Li₂AgAl (F4̄3m) / WC / V/N 15.3 Å³ per atom; vs measured: volume = 16.00 Å³/atom (diffraction)
Hf₄CoNi (I422) / DFT (r2SCAN) / ρ 12.86 g/cm³ / signed distance to the hull of all other phases (positive above) 47 meV per atom / cohesive energy per atom 6.06 eV atom⁻¹ / total density of states (TDOS) at EF 0.63 per eV per atom
NiCu₃ (P6̄m2) / DFT (r2SCAN) / formation enthalpy 0.03 eV atom⁻¹
Na₃Ni₃PtO₈ (P1̄) / r2SCAN+U (remark: the magnetic order is undecided) / maximum local magnetic moment 1.67 Bohr magnetons / saturation magnetization 0.21 T / modulus of the electron spin polarization P(EF) 100 % / energy change from FM to the most stable non-FM ordering 0.0 meV per magnetic atom
TaNbTe4 (P2/m) / DFT (LDA) / formation enthalpy -0.39 eV atom⁻¹
La6ThO10(O2) (C2/m) / DFT (r2SCAN) / formation enthalpy -3.57 eV atom⁻¹
WS₂, free-standing 2D crystal, +1% in-plane uniaxial strain perpendicular to the shortest lattice vector / DFT (PBE) / theoretical Eg 1.90 eV
fluorite-type LuH₂ / DFT (PBE) / C44 78.04 GPa / Voigt-Reuss-Hill Poisson ratio ν_VRH 0.231 / aggregate compressional wave velocity VP 4.356 km/s / polycrystalline shear wave velocity 2.576 km/s / Debye characteristic temperature from elastic data 388.1 K; vs measured: Debye temperature = 361 K
Ba2AsCl (R-3m) / DFT (PBEsol) / V/N 35.1 Å³ per atom
Sr₃CaFe₄O₁₂ (P4/mmm) / DFT (r2SCAN) / V/N 11.0 Å³ per atom
LuScN₂(101̄4) surface (R3̄m) / DFT (r2SCAN) / surface energy 1.32 J/m2
Sr₂(CN₂)F₂ (P3̄m1) / r2SCAN+rVV10 / formation enthalpy -2.41 eV atom⁻¹